SiH8N2F6 (P63mc, Z = 2, 290 K, diffraction) | measured | unit cell volume 288.9 Å³
KPbO2 (P-1, 16 atoms per cell, diffraction) | measured | unit cell volume 281.2 Å³